[PBE+rVV10L] brucite MgH2O2 in P-3m1, #164: calculated lowest direct bandgap = 4.295 eV
[vdW-DF3-opt2] WO2Br2 in Cc, #9: energy per unit area required to peel a layer from the bulk = 13.6 meV/Å²
[r2SCAN+U] Fe2Ca3O5Br2 in Imm2, #44: theoretical density = 4.04 g/cm³, energy relative to the most stable decomposition products = 9 meV/atom
[EDIP (force field)] 3C-SiC in F-43m, #216, -1% [110] uniaxial strain: mean atomic volume = 10 Å^3/atom; vs measured: unstrained SiC (F-43m): volume 10.35 Å³/atom (diffraction)
[r2SCAN+rVV10] InTlSe2 in C2/m, #12: theoretical density = 7.47 g/cm³, cohesive energy = 3.23 eV/atom; vs measured: InTlSe2 (tetragonal, I4/mcm): density 7.18 g/cm³ (single crystal, 293 K)
[PET-OMATPES, in a cluster expansion on structures that the potential relaxed and DFT didn't] LiMnNiSi in F-43m, pair: Li Mn (remark: or higher): onset temperature of the fully disordered phase (ML-potential cluster expansion) = 4000 K
[PET-OMat-S (machine-learned potential)] CoFe2Mn in P4mm, #99: mean atomic volume = 11 Å^3/atom
[PET-OMAD-S (machine-learned potential)] YNiSb in F-43m, +2.4% biaxial strain in the (001) plane: direction-averaged lattice contribution to the thermal conductivity at 300 K = 6.515 W/(m K), κ_lat ⊥ c at 300 K = 6.072 W/(m K), c-axis lattice thermal conductivity at 300 K = 7.400 W/(m K), direction-averaged lattice contribution to the thermal conductivity at 300 K with every element isotopically pure = 6.644 W/(m K); vs measured: unstrained YNiSb (F-43m): thermal conductivity 2.3 W/(m K) (300 K, lattice part)
[PBEsol with the coupling to phonons] TlPtK in Pnma, #62: γ = 2.70 mJ/(mol K²)
[LDA] ZrGeSb in P4/nmm, #129, in the unit cell of TiGeSb: calculated band gap = 0.0 eV
[DD-r2SCANH with spin-orbit coupling] Mo2B2TeSe5 in P3m1, #156: calculated band gap = 0.8 eV
[MACE-MPA-0+D3(BJ) (machine-learned potential)] ZrHfGe2O8 in I-4, #82, -2% isotropic strain within the (001) plane: strain energy Es = 11.54 meV/atom, half-trace of the in-plane stress tensor (compression negative) = -8.915 GPa
[HSE06] PdBe2S3 in P-4m2, #115: calculated smallest direct gap = 2.08 eV, theoretical density = 3.88 g/cm³, energy relative to the most stable decomposition products = 5 meV/atom
[r²SCAN] Rb2B9C2N7 in Amm2, #38: area-weighted mean surface energy from the Wulff construction = 0.61 J/m², fraction of the Wulff shape covered by the predominant {hkl} family = 71 %, ECS flatness = 5.84
[r²SCAN] PbTiSiO5 in C2/c: theoretical density = 6.06 g/cm³, energy relative to the most stable decomposition products = 20 meV/atom, cohesive energy = 6.01 eV/atom
[PBE] zinc-blende BAs: mean atomic volume = 14 Å^3/atom; vs measured: volume 13.63 Å³/atom (diffraction)
[r²SCAN] Rb in Im-3m, #229, +2.4% isotropic strain within the (111) plane: intrinsic resistivity at 300 K = 6 μΩ·cm; vs measured: unstrained Rb (bcc, Im-3m): resistivity 12.5 μΩ cm (293.15 K)
[HSE06] Li3AsO4 in Pmn21, #31: net spin moment = 0.0 μB per atom
[HSE06 with spin-orbit coupling] TlKTe2 in I4/mcm, #140: Eg (HSE06+SOC) = 0.41 eV, signed inversion gap at the HSE06 level (positive if normal, negative if inverted) = 0.94 eV
[PBE] Ti2YSi2 in I4/mmm, #139: theoretical density = 4.33 g/cm³, energy relative to the most stable decomposition products = 81 meV/atom, cohesive energy = 5.48 eV/atom, DOS(EF) = 1.03 per eV per atom
[PBEsol+DMFT at 600 K with a fixed double counting, paramagnetic] AlGaRh4Co2 in R-3m, #166, double counting: fixed, kelvin: 600: charge gap of the paramagnetic DMFT solution = 0.0 eV, largest long-lived local moment along one axis in paramagnetic DMFT = 1.9 μB, highest DMFT-calculated instantaneous local moment along the quantization axis = 2.06 μB
[PBEsol+U+V (U and V by linear response)] TlCuTiF7 in P-1, element: Cu: PBEsol+U+V band gap = 3.34 eV
[PBEsol] B1 CdO, -1.5% isotropic strain within the (111) plane (remark: without LO-TO splitting): maximum zone-center phonon frequency (no LO-TO splitting) = 271 cm-1; vs measured: unstrained CdO (rocksalt, Fm-3m): highest zone-centre phonon 262 cm⁻¹ (infrared measurements)
[r²SCAN] hexagonal Laves phase Os2Sc: net spin moment = 0.0 μB per atom
[PBE+D4] cubic antiperovskite Ca3NSb, -3% (111) biaxial strain, out-of-plane dimension fixed: calculated lowest direct bandgap = 0.180 eV
[PBE] Ta2Si in I4/mcm, #140, +3% isotropic strain within the (110) plane: mean atomic volume = 17 Å^3/atom
[vdW-DF3-opt2] GaYCl in P-3m1, #164: net spin moment = 0.0 μB per atom
[r²SCAN] Hf2LaTlS6 in Pmc21, #26: mean atomic volume = 24 Å^3/atom
[r²SCAN] columbite-type V2ZnO6: theoretical density = 4.84 g/cm³, energy relative to the most stable decomposition products = 10 meV/atom, cohesive energy = 5.42 eV/atom; vs measured: V2ZnO6 (C2): density 4.38 g/cm³ (single crystal, X-ray density)
[PBEsol] InScN2 in R3m, #160: me* = 0.20 m0
[r²SCAN] PtZnO2 in P42/mmc, #131: theoretical density = 9.80 g/cm³, energy relative to the most stable decomposition products = 98 meV/atom, cohesive energy = 4.19 eV/atom
[PBEsol] Pt3C2O2 in P-31m, #162: enthalpy of formation = -0.3 eV/atom